DFT results

compound, symmetry, system, method, remark, result, lab value
PuGe₃, "Pm3̄m, No. 221", -, LDA, not the ground state, density of states within about 0.4 eV of the Fermi energy 1.429 states/eV per atom; largest on-site spin moment 4.745 μB, -
MnN, "I4/mmm, No. 139", -, PBEsol, -, density of states within about 0.4 eV of the Fermi energy 0.540 states/eV per atom; Hill-averaged shear modulus G_H 128.2 GPa; aggregate Young's modulus Y (VRH) 323.8 GPa; largest on-site spin moment 2.922 μB; Poisson's ratio ν_H in the Hill approximation 0.263; polycrystalline longitudinal sound velocity 7.706 km/s, "MnN (theta-MnN, tetragonally distorted NaCl type, I4/mmm): ordered moment = 3.3 μB (for Mn, 300 K, neutron powder diffraction)"
Ag2Sn3GeTe6, C2/m, -, r2SCAN, -, density of states within about 0.4 eV of the Fermi energy 0.319 states/eV per atom, -
CaMnO₂, "P4/mmm, No. 123", spin-parallel state, PBEsol, -, density of states within about 0.4 eV of the Fermi energy 0.259 states/eV per atom; degree of spin polarisation around E_F -48.68 %; largest on-site spin moment 3.015 μB, -